First-principles data

| compound | symmetry | system | method | remark | result | experimental value |
|---|---|---|---|---|---|---|
| monoclinic BCBF | Cm | - | r2SCAN | - | energy offset between the first and second valence bands 0.48 eV | - |
| RuCoNi2Si8 | R-3m | at 3 GPa | HSE06 | - | calculated energy band gap 0.0 eV | - |
| triclinic CuCr₂O₆ | P-1 | - | r2SCAN | - | magnetic moment at the Cu site -0.55 Bohr magnetons; magnetic moment at the Cr site 0.74 Bohr magnetons | - |
| monoclinic Cd₂Sb₃Br | C2/c | - | r²SCAN+rVV10 | - | distance to the convex hull 20 meV atom⁻¹; cohesive energy Ec 2.37 eV atom⁻¹; theoretical density 5.78 g cm⁻³; ΔEf with SOC -0.281 eV atom⁻¹ | - |
| monoclinic Cu₂CdGeSe₂S₂ | C2 | - | r2SCAN | signs depend on the cell's orientation | d34 -3.5 pC/N; d36 -3.3 pC/N | - |
| orthorhombic CuMg₁₄AlO₁₆ | Pmmm | - | r²SCAN with spin–orbit coupling | The undoped crystal's own electrons and holes change the coefficient by 10 μV/K or more up to 10¹⁸ per cm³ at 900 K, and the second set's often at heavier doping and lower temperature too. Those values hang on the gap, and on giving electrons and holes the same relaxation time. r2SCAN usually makes a gap too narrow. HSE06 gives these bands a gap of 2.64 eV | Seebeck coefficient S (undoped, DOS scattering, 900 K) -678 μV K⁻¹ | - |
| orthorhombic LiCaBi | Pnma | evaluated at temperature T = 300 K | r²SCAN+rVV10 | - | phonon thermal conductivity 3.3 W m-1 K-1; kL (no isotope scattering) 3.4 W m-1 K-1; lattice thermal conductivity at a crystallite size of 100 nm 2.1 W m-1 K-1; thermal diffusivity of the lattice 2.2 mm²/s; isochoric heat capacity per unit volume 1.50 MJ/(m³ K); heat-capacity-weighted anharmonic phonon linewidth as a percentage of frequency 1.5 | - |
| powellite (calcium molybdate) | - | - | HSE06 | - | calculated energy band gap 4.9 eV | band gap = 4.76 eV (single crystal, optical absorption edge) |
| monoclinic Sr₂LaUS₆ | P2₁/c | - | r²SCAN+rVV10 shifted to the HSE06 gap | - | refractive index in the long-wavelength limit 2.34; high-frequency dielectric constant 5.47; index of refraction at 589 nm 2.48; long-wavelength refractive-index anisotropy 0.029; double refraction for 589 nm light 0.036; direct-transition absorption onset at α = 1 × 10⁴ cm⁻¹ 3.13 eV | - |
| hexagonal Ta₂Fe₃Ir | P6₃/mmc | - | r2SCAN | - | ε″ (interband, 0.5 eV) 125; ε″ (interband, 0.75 eV) 89; ε″ (interband, 1 eV) 53; ε″ (interband, 1.25 eV) 43; ε″ (interband, 1.5 eV) 34; ε″ (interband, 2 eV) 29 | - |
| tetragonal PdIn₂ | I4/mcm | - | r2SCAN | - | density of states N(E) averaged over approximately EF ± 0.4 eV 0.376 states/eV per atom | - |
| orthorhombic YZnGa | Imm2 | - | r2SCAN | - | abs. cross section per particle volume (small sphere in water, 400–700 nm) 19 μm²/μm³; abs. cross section per particle volume (small sphere in water, 700–1350 nm) 6.4 μm²/μm³ | - |